{"compound": "A15 V3Al", "method": "r2SCAN", "isochoric heat capacity C_V at T = 50 K [J/(mol K)]": 14.4, "isochoric heat capacity C_V at T = 100 K [J/(mol K)]": 48.4, "isochoric heat capacity C_V at T = 200 K [J/(mol K)]": 80.0, "isochoric heat capacity C_V at T = 298 K [J/(mol K)]": 90.0, "isochoric heat capacity C_V at T = 600 K [J/(mol K)]": 97.2, "isochoric heat capacity C_V at T = 1000 K [J/(mol K)]": 98.8}
{"compound": "Ca3Pd4Ge2 (calcium palladium germanide)", "space_group": "C2/m", "method": "r2SCAN", "ΔE_hull [meV/atom]": 70, "atomization energy per atom [eV per atom]": 4.13, "total DOS at the Fermi energy [per eV per atom]": 0.37, "bare electronic specific heat coefficient γ [mJ/(mol K²)]": 7.83, "ρ_calc [g cm⁻³]": 6.13}
{"compound": "intermetallic MnIr3Al2", "space_group": "P-3m1", "method": "r2SCAN", "ΔE_hull [meV/atom]": 0.0, "atomization energy per atom [eV per atom]": 6.16, "total DOS at the Fermi energy [per eV per atom]": 0.23, "bare electronic specific heat coefficient γ [mJ/(mol K²)]": 3.30, "ρ_calc [g cm⁻³]": 13.93, "heat of formation with spin-orbit effects included [eV per atom]": -0.840}
{"compound": "monoclinic SrNb2O6", "method": "r2SCAN, harmonic", "upper edge divided by lower edge of the lowest-frequency gap in the r2SCAN phonon spectrum (set to 1 without a gap)": 1.06, "zero-point vibrational energy (ZPVE) from the r2SCAN meta-GGA [meV/atom]": 66.7, "r²SCAN-calculated S_vib at 298 K [J/(mol K)]": 175.5, "measured": "standard entropy = 173.9 J/(mol K) (298.15 K, low-temperature heat capacity)"}
{"compound": "Hf3TiFe8", "space_group": "R3m", "system": "+0.75% biaxial strain in the (10-10) plane", "method": "PBEsol+DMFT", "electronic specific heat coefficient C_el/T [mJ/(mol K²)]": 110.12}
{"compound": "Ca3Ir2Si3", "space_group": "Pnma", "method": "r2SCAN", "ΔE_hull [meV/atom]": 31, "atomization energy per atom [eV per atom]": 5.13, "total DOS at the Fermi energy [per eV per atom]": 0.54, "bare electronic specific heat coefficient γ [mJ/(mol K²)]": 10.08, "ρ_calc [g cm⁻³]": 6.00, "heat of formation with spin-orbit effects included [eV per atom]": -0.809}
{"compound": "Na3VOS3", "space_group": "Cmc21", "method": "r2SCAN", "S_vib(50 K) [J/(mol K)]": 24.8, "S_vib(100 K) [J/(mol K)]": 80.0, "S_vib(200 K) [J/(mol K)]": 172.8, "S_vib(298 K) [J/(mol K)]": 239.2, "S_vib(600 K) [J/(mol K)]": 368.0, "S_vib(1000 K) [J/(mol K)]": 468.0}
{"compound": "layered LiCoO2", "space_group": "R-3m", "method": "r2SCAN+U", "isochoric heat capacity C_V at T = 50 K [J/(mol K)]": 2.4, "isochoric heat capacity C_V at T = 100 K [J/(mol K)]": 14.8, "isochoric heat capacity C_V at T = 200 K [J/(mol K)]": 48.4, "isochoric heat capacity C_V at T = 298 K [J/(mol K)]": 69.2, "isochoric heat capacity C_V at T = 600 K [J/(mol K)]": 90.4, "isochoric heat capacity C_V at T = 1000 K [J/(mol K)]": 96.4, "measured": "heat capacity = 71.56 J/(mol K) (298.15 K, adiabatic calorimetry)"}
{"compound": "HoBi2O4I", "space_group": "P4/mmm", "method": "r2SCAN", "isochoric heat capacity C_V at T = 50 K [J/(mol K)]": 56.0, "isochoric heat capacity C_V at T = 100 K [J/(mol K)]": 99.2, "isochoric heat capacity C_V at T = 200 K [J/(mol K)]": 149.6, "isochoric heat capacity C_V at T = 298 K [J/(mol K)]": 172.0, "isochoric heat capacity C_V at T = 600 K [J/(mol K)]": 192.0, "isochoric heat capacity C_V at T = 1000 K [J/(mol K)]": 196.8}
{"compound": "intermetallic LaAg2", "space_group": "P6/mmm", "method": "r2SCAN", "ΔE_hull [meV/atom]": 7, "atomization energy per atom [eV per atom]": 3.52, "total DOS at the Fermi energy [per eV per atom]": 0.77, "bare electronic specific heat coefficient γ [mJ/(mol K²)]": 5.49, "ρ_calc [g cm⁻³]": 7.93}
{"compound": "Ba4CuAgAu2O8", "space_group": "I4/mmm", "system": "pressurized to 5 GPa", "method": "PBEsol+DMFT", "electronic specific heat coefficient C_el/T [mJ/(mol K²)]": 24.61}
{"compound": "VMo3P2 (vanadium molybdenum phosphide)", "space_group": "Immm", "method": "r2SCAN", "ΔE_hull [meV/atom]": 76, "atomization energy per atom [eV per atom]": 5.22, "total DOS at the Fermi energy [per eV per atom]": 0.49, "bare electronic specific heat coefficient γ [mJ/(mol K²)]": 6.96, "ρ_calc [g cm⁻³]": 8.09}
{"compound": "MgAgAu2Zn2", "space_group": "P-3m1", "method": "r2SCAN", "ΔE_hull [meV/atom]": 0.0, "atomization energy per atom [eV per atom]": 2.72, "total DOS at the Fermi energy [per eV per atom]": 0.24, "bare electronic specific heat coefficient γ [mJ/(mol K²)]": 3.36, "ρ_calc [g cm⁻³]": 11.08, "heat of formation with spin-orbit effects included [eV per atom]": -0.328}
{"compound": "La2IrInC", "space_group": "P4/mmm", "method": "r2SCAN", "ΔE_hull [meV/atom]": 83, "atomization energy per atom [eV per atom]": 5.55, "total DOS at the Fermi energy [per eV per atom]": 0.61, "bare electronic specific heat coefficient γ [mJ/(mol K²)]": 7.15, "ρ_calc [g cm⁻³]": 8.44, "heat of formation with spin-orbit effects included [eV per atom]": -0.553}
{"compound": "amorphous (Ta0.59Nb0.41)2O5", "method": "r2SCAN+rVV10", "remark": "a learned potential made the glass", "vibrational contribution to the entropy at 300 K [k_B per atom]": 2.44, "zero-point energy [meV/atom]": 71.4}
{"compound": "intermetallic Sc3HfAl8", "space_group": "R3m", "method": "r2SCAN", "ΔE_hull [meV/atom]": 2, "atomization energy per atom [eV per atom]": 4.46, "total DOS at the Fermi energy [per eV per atom]": 0.39, "bare electronic specific heat coefficient γ [mJ/(mol K²)]": 11.0, "ρ_calc [g cm⁻³]": 4.13, "heat of formation with spin-orbit effects included [eV per atom]": -0.523}